Simulation summary

r2SCAN+rVV10 run on K4MgI6 [Im-3m] finished: net magnetic moment = 0.00 μB/atom
r2SCAN run on Pt₂ZnAl₂ (10-10) [No. 164], outermost layer half a layer of Zn, subsurface PtAl finished: surface energy = 1.45 J/m2
r2SCAN run on Ba₂Pd₅In₃ [No. 72] finished: volume = 23.6 Å³/atom
r2SCAN run on Rb₆Au₄F [No. 128] finished: states at Fermi level with spin-orbit coupling = 0.36 per eV per atom
r2SCAN+rVV10 run on K₃CuTe₂ [No. 167] finished: mean Bader charge (K) = 0.79 e, mean Bader charge (Cu) = -0.05 e, mean Bader charge (Te) = -1.16 e
r2SCAN run on BaPa₄O₁₀ [No. 166] finished: net spin moment (with spin-orbit coupling) = 1.18 μB per formula unit
HSE06 run on ScₓY₁₋ₓN (x = 0.631) [No. 225], randomly mixed alloy finished: theoretical band gap = 1.02 eV
r2SCAN run on Zr₄Cr [No. 87] finished: nearest neighbours (Zr–Cr) = 2.95 Å
r2SCAN shifted to the HSE06 gap run on CuBr [P63/mmc] finished: refractive index at long wavelengths = 2.22, electronic permittivity = 4.91, refractive index at 589 nm = 2.44, birefringence at long wavelengths = 0.274, birefringence at 589 nm = 0.488, onset of direct absorption at 1 per μm = 2.18 eV; vs experiment: CuBr (F-43m): electronic permittivity = 4; CuBr (cubic, F-43m): refractive index = 2.164 (at 532 nm)
r2SCAN run on orthorhombic cadmium orthostannate, +1.2% shear strain between [001] and [010] finished: lowest optical phonon at the zone centre (negative if imaginary) = 76.84 cm⁻¹
HSE06 run on Tm₅(BO₃)₂F₉ [No. 15] (remark: 4f levels left out) finished: theoretical band gap = 8.14 eV
r2SCAN run on Rb₂Zn₃PtF₁₂ [No. 166] finished: field gradient Vzz (Rb) = 1.47 ×10²¹ V/m², field gradient's asymmetry (Rb) = 0.00, quadrupole coupling size (Rb) = 4.74 MHz, highest NQR line (Rb) = 2.37 MHz, field gradient Vzz (Zn) = 8.58 ×10²¹ V/m², field gradient's asymmetry (Zn) = 0.18
r2SCAN+rVV10 run on Nb5MoTe4 [Cmmm], (010) surface finished: surface energy = 0.25 J/m2
PBEsol + SOC run on BaPtP [No. 198] finished: phonon-limited resistivity at 300 K = 160.0 μΩ cm
r2SCAN+U run on MgCr₃Am₄O₁₂ [No. 2] finished: states at Fermi level with spin-orbit coupling = 0.50 per eV per atom
r2SCAN run on CaY₂Cu₉ [No. 166] finished: permittivity at 633 nm (ε1) = -11, permittivity at 633 nm (ε2) = 13
r2SCAN+rVV10 run on Cd₄TeSe₂S [No. 121], at 300 K finished: cubic forces at classical thermal displacements percent of harmonic = 24, four phonon percent of heat carrying phonons scattering = 29, tunnelling percent of conductivity = 3
PBEsol run on HfZrZn [No. 194] finished: bulk modulus = 111 GPa
r2SCAN run on Ce₂Cr₂Si₂C [No. 12] finished: net magnetic moment = 0.00 μB/atom
r2SCAN's bands fitted to HSE06's (with spin-orbit coupling) run on Pb₅Bi₄Sn₂Te₁₃ [No. 2], temperature: 600, bands: hse06, carriers: electrons, doping: 19 finished: band gap of the bands used, in HSE06 with spin-orbit coupling = 0.26 eV
HSE06+BSE run on Na₂PtC₆N₆ [No. 162], +1.5% biaxial strain in the (0001) plane, other dimensions held finished: energy of the lowest bright exciton = 5.355 eV, refractive index at 589 nm with excitons = 1.689; vs experiment: unstrained Na2PtC6N6 (phase not stated): refractive index = 1.549 (single crystal, least principal value)
r2SCAN with HSE06 band edges run on GaAl₂N₃ [No. 8], N vacancy (VN), site 2a at 0.85 0 0.82 (remark: further charges may be stable) finished: unpaired electrons (charge +3) = 0.00, unpaired electrons (charge +1) = 0.00, unpaired electrons (charge 0) = 1, unpaired electrons (charge -1) = 0.00
r2SCAN run on Ba₃Cu₆Ga₅ [No. 71] finished: volume = 20.6 Å³/atom
HSE06 + SOC run on Ag₂SnTe₂Se [No. 36] finished: undoped carriers of each sign (300 K) = 2.2e+15 per cm³, undoped carriers of each sign (600 K) = 3.2e+17 per cm³, undoped carriers of each sign (900 K) = 2.6e+18 per cm³
r2SCAN run on film of crystalline Rh₃Ni on Al₂O₃, interfacial oxygen 7 nm⁻² (remark: a learned potential made the glass) finished: work function of the parted electrode = 6.107 eV, unrelaxed work of separation = 1.434 J/m²
HSE06 run on BaSiBO4F [Cc] finished: theoretical least direct gap = 7.96 eV
HSE06 run on NiSnF6 [R-3] finished: theoretical band gap = 5.41 eV
r2SCAN run on Ba₂ZnGa [No. 11] finished: nearest neighbours (Zn–Ga) = 2.47 Å, nearest neighbours (Ba–Zn) = 3.37 Å
AM05 run on VAu₃ [No. 129] finished: volume = 16.0 Å³/atom
r2SCAN+U run on Sr2BiNiO6 [I4/m] finished: mean phonon frequency (Sr) = 130 cm-1, mean phonon frequency (Bi) = 160 cm-1, mean phonon frequency (Ni) = 268 cm-1, mean phonon frequency (O) = 360 cm-1
r2SCAN+rVV10 run on zinc-blende GaSb [F-43m] finished: shear modulus = 34.9 GPa, Young's modulus = 86.7 GPa, Poisson ratio = 0.24, density = 5.59 g/cm³, hydrostatic bulk modulus = 55.9 GPa, universal anisotropy index = 0.43; vs experiment: shear modulus = 34.2 GPa (isotropic average of measured elastic constants), Young's modulus = 85 GPa (polycrystal, 298 K), Poisson's ratio = 0.31 (zincblende), density = 5.61 g/cm³ (cubic), bulk modulus = 56 GPa (zincblende)
r2SCAN run on Y₂ScGe₂ [No. 71] finished: plasma frequency = 2.18 eV, rms Fermi velocity = 3.19 ×10⁵ m/s, resistivity times mean free path = 39.9 ×10⁻¹⁶ Ω m², lowest plasma frequency = 1.16 eV, highest plasma frequency = 3.24 eV, resistivity times mean free path along best axis = 22.2 ×10⁻¹⁶ Ω m²